We ran r2SCAN on TiCo2Ni [P4/mmm] and found that its rms Fermi velocity is 3.57 10⁵ m/s and its squared plasma energy (ħω_p)² of the majority spin channel less that of the minority channel is -6.3 eV².
When ZrN [Fm3̄m, No. 225] (in the ZrC lattice) is calculated with r2SCAN, the electronic DOS in a window of about ±0.2 eV centered on the Fermi energy is 0.358 states/eV per atom, the avg. Fermi velocity v_F is 9.719 10⁵ m/s, the intraband plasma frequency ω_p (isotropic average) is 8.371 eV and the direction-averaged resistivity scaling figure of merit (ρ_0λ) is 7.030 10⁻¹⁶ Ω m². Measurements on ZrN (Fm-3m) find a plasma energy of 7.35 eV (film, 295 K, Drude-Lorentz fit to published optical spectra).
When Ni₃Gd₅ [P6₃/mcm, No. 193] is calculated with PBE, the maximum local magnetic moment is 7.00 Bohr magnetons, the magnetisation μ_0M is 0.00 T, the magnitude of the spin polarization at the Fermi level is 0.0 % and the energy change from FM to the most stable non-FM ordering is -9 meV per magnetic atom.
We ran PBE+D3(BJ) on ordered InSe₀.₅S₀.₅ [R3m, No. 160] (+1.5% (0001) biaxial strain, out-of-plane dimension fixed) and found that its lowest optical phonon frequency at Γ (imaginary shown as negative) is 41.47 cm⁻¹.
When KNO₃-III is calculated with r2SCAN, the heat of formation is -1.06 eV per atom. In experiments on KNO3 (Pnma), the formation enthalpy is -494.5 kJ/mol (298.15 K, National Bureau of Standards evaluation of thermochemical measurements).
We ran PBE on Ti₄Ca₂SrBaO₁₂ [I4/mmm, No. 139] and found that its heat of formation is -3.09 eV per atom.
We ran PET-OMat-S (machine-learned potential) on 3C-SiC ([110] axis strained uniaxially by +1%) and found that its energy difference ΔE with respect to the unstrained lattice is 1.335 meV atom⁻¹ and its uniaxial stress σ (positive in tension) is 4.192 GPa.
We ran PBEsol on B20 CoSi [P2₁3, No. 198] (+0.5% isotropic strain within the (001) plane) (remark: without LO-TO splitting) and found that its top zone-centre optical mode is 438 cm⁻¹. Measurements on unstrained CoSi (B20 cubic, P213) find a highest zone-centre phonon of 423.4 cm⁻¹ (single crystal, 40 K, inelastic neutron scattering).
We ran PBE on Ba3Mn2Sb2F4 [I4/mmm] and found that its heat of formation is -2.32 eV per atom.
When VO₅As [P4/n, No. 85] is calculated with HSE06, the computed smallest direct gap is 3.91 eV.
We ran HSE06 on FeK₂H₅ [Cm, No. 8] and found that its computed smallest direct gap is 2.79 eV.
We ran r2SCAN on Nb₃Pb₂CsO₁₀ [P4/mmm, No. 123] and found that its smallest splitting between the lowest and next conduction bands near the conduction band minimum is 0.08 eV, its smallest energy separation to the next band among states near the valence band maximum is 0.09 eV, its energy separation between the CBM and the opposite-spin conduction band edge is 0.00 eV and its abs(E_v↑ − E_v↓) is 0.00 eV.
We ran HSEsol on Y2Te3 [Fddd] and found that its magnetic moment is 0.00 μ_B/atom.
We ran r²SCAN+rVV10 on Ac₂Br₃ClF₂ [P3m1, No. 156] and found that its magnetic moment is 0.00 μ_B/atom.
We ran PBEsol on Li4SbS2Br3 [P21/m] (compare: mixture) and found that its PBEsol equilibrium volume is 20.12 Å3/atom and its energy of formation ΔE_f (GGA-PBEsol) is -1.202 eV per atom.
When PuO2(OH)2·H2O [P1] is calculated with r²SCAN+rVV10, the heat of formation is -1.68 eV per atom.
When ordered Sn₀.₅Ge₀.₅Se₂ [P2₁/c, No. 14] ([010] axis strained uniaxially by +0.8%) is calculated with LDA (remark: doubtful), the electronic DOS in a window of about ±0.4 eV centered on the Fermi energy is 0.261 states/eV per atom.
We ran r²SCAN+rVV10 on PbGeTe2 [R3m] and found that its magnetic moment is 0.00 μ_B/atom.
When AgAu₅ [R32, No. 155] is calculated with PBEsol, the electron-phonon resistivity at 300 K is 3.5 μΩ cm.
When AuZr₃N [Pm3̄m, No. 221] is calculated with r2SCAN, the density is 9.16 g cm⁻³, the cohesive energy is 6.13 eV per atom and the DOS(E_F) is 0.56 per eV per atom.
We ran PBE on argutite (GeO₂) and found that its effective mass of electrons is 0.20 m_0.
We ran PBE on LiWN2 [P63/mmc] and found that its heat of formation is -0.54 eV per atom.
We ran HSE06 on Fe₂Mn₃Se₆ [C2, No. 5] and found that its computed smallest direct gap is 1.87 eV.
We ran r²SCAN+rVV10 on BrCl [C2/m] and found that its heat of formation is -0.02 eV per atom.